Simulation summary

GFN1-xTB (tight binding) predicts that indium(III) phosphide (InP) has a volume of 27 Å³ per atom. When it is measured, the volume is 25.41 Å³/atom (diffraction).

DFT-r2SCAN predicts that cubic dizirconium carbide has a volume of 17 Å³ per atom.

DFT-HSE06 gives rubidium hexafluorotantalate(V) (RbTaF6) (#225) a volume of 27 Å³ per atom.

DFT-r2SCAN predicts that Re2WVB4 (#25) has a volume of 10 Å³ per atom.

DFT-r2SCAN gives B2 RhY a volume of 20 Å³ per atom. In the lab, it shows a volume of 19.77 Å³/atom (diffraction).

r²SCAN+rVV10 gives SnLu2Te4 (#13) a volume of 33 Å³ per atom.

DFT-r2SCAN predicts that LuTaC2 (R-3m) has a volume of 12 Å³ per atom.

r²SCAN+rVV10 predicts that CuRbBr2 (#84) has a volume of 39 Å³ per atom.

SCAN gives inverse perovskite barium lithium fluoride (at p = 8 GPa) a volume of 12 Å³ per atom.

DFT-r2SCAN gives Zn3Li2O4 (#31) a volume of 11 Å³ per atom.

r²SCAN+rVV10 gives vanadia (V2O5) (#12) a volume of 13 Å³ per atom. Experiment gives V2O5 (Pmmn) a volume of 12.80 Å³/atom (292 K, diffraction).

DFT-r2SCAN gives RbLaTe4 (P4/nbm) a volume of 38 Å³ per atom.

DFT-r2SCAN gives Ni5Ca3Si (#164) a volume of 15 Å³ per atom.

r²SCAN+D4 predicts that Zr4OCl4 (#166) has a volume of 21 Å³ per atom.

PET-OMat-S (machine-learned potential) predicts that zinc-blende ZnS ((001) biaxial strain, ε = +1.6%) has a volume of 20 Å³ per atom. When unstrained ZnS (F-43m) is measured, the volume is 20.51 Å³/atom (diffraction).

r²SCAN+rVV10 predicts that InHg2Li (#123) has a volume of 21 Å³ per atom.

DFT-r2SCAN gives Ni2YbLa2 (#65) a volume of 25 Å³ per atom.

DFT-PBEsol gives magnesia (MgO) a volume of 9 Å³ per atom. Experimentally, it has a volume of 9.34 Å³/atom (diffraction).

r²SCAN+U predicts that CrMnCl4 (#18) has a volume of 23 Å³ per atom.

DFT-PBE predicts that titanium mononitride (TiN) (at p = 2.5 GPa) has a volume of 10 Å³ per atom. In experiments on TiN (Fm-3m) at ambient pressure, the volume is 9.51 Å³/atom (diffraction).

DFT-r2SCAN gives W2MoIr6Zn (Pm) (no spin) a volume of 15 Å³ per atom.

DFT-r2SCAN gives BiZrY (#139) a volume of 27 Å³ per atom.

PET-MAD-S 1.6 (machine-learned potential) predicts that Ag5Sr (#191) has a volume of 22 Å³ per atom. In the lab, it shows a volume of 21.29 Å³/atom (diffraction).

DFT-r2SCAN predicts that ZnBaGe (#194) has a volume of 28 Å³ per atom. Measurements on it find a volume of 27.68 Å³/atom (diffraction).

DFT-r2SCAN gives Sn5GaBa3H (#156) a volume of 31 Å³ per atom.

DFT-r2SCAN predicts that tantalum(V) oxide (Ta2O5) (#2) has a volume of 14 Å³ per atom. Experimentally, Ta2O5 (Pmmm) has a volume of 12.73 Å³/atom (diffraction).

MACE-MPA-0+D3(BJ) (machine-learned potential) predicts that B2PSb (#160) ((0001) biaxial strain, ε = +2%) has a volume of 15 Å³ per atom.

r²SCAN+U predicts that VCaNaF5 (#12) has a volume of 14 Å³ per atom.

DFT-PBE predicts that WVN (R3m) has a volume of 11 Å³ per atom.

DFT-PBEsol predicts that BaCaHf2O6 (P42mc) has a volume of 14 Å³ per atom.

DFT-r2SCAN predicts that ReCdCO6 (#2) has a volume of 17 Å³ per atom.

DFT-r2SCAN predicts that Li2NaCl3 (#36) has a volume of 23 Å³ per atom.